Q: What does LDA give for linnaeite (cobalt(II,III) sulfide)?
A: The spin contribution to the Co magnetic moment is 0.00 Bohr magnetons.

Q: What does optB88-vdW give for CdI2-type cobaltous bromide?
A: The spin contribution to the Co magnetic moment is 2.44 Bohr magnetons.
When it is measured, the ordered moment is 2.8 μB (for Co, neutron diffraction).